Calculations on Ca2Au5Al3 intermetallic (Cmc21) with DFT-r2SCAN yield a volume of 19.6 A^3/atom. With DFT-r2SCAN, we obtain for PbSbSe2I (C2/m) a volume of 33.4 A^3/atom. Calculations on Zr4GaSiC2 (P-6m2) (+1.2% equibiaxial strain in (10-10)) with DFT-PBEsol yield a volume of 16.5 A^3/atom. Calculations on the titanium cobalt silicide TiCoSi (P-62m) (under uniaxial strain of +1.2% in the [11-20] direction) with PET-MAD-S 1.6 (machine-learned potential) yield a volume of 12.8 A^3/atom. With r2SCAN+rVV10, we obtain for BaGdAgS3 (Cmcm) a volume of 24.3 A^3/atom. With DFT-HSE06, we obtain for the magnesium germanide MgGe2 (R-3m) a volume of 20.9 A^3/atom. With DFT-PBEsol, we obtain for the aluminum indium sulfide AlInS2 (R3m) a volume of 19.6 A^3/atom. Calculations on tetragonal CaTiO3 (I4/mcm) (under uniaxial strain of +1.6% in the [100] direction) with DFT-PBEsol yield a volume of 11.2 A^3/atom. When unstrained CaTiO3 (I4/mcm) is measured, the volume is 11.76 Å³/atom (298 K, diffraction). With DFT-r2SCAN, we obtain for RhAu2Zn3 intermetallic (P4/mmm) a volume of 14.8 A^3/atom. Calculations on Ti2Pd4Ni2B (I4/mmm) with BEEF-vdW yield a volume of 13.9 A^3/atom. Calculations on Pb4ZnS2Se3 (R-3m) with DFT-r2SCAN yield a volume of 26.0 A^3/atom. With HSE12s, we obtain for Hf3VN4 (P-6m2) a volume of 10.8 A^3/atom.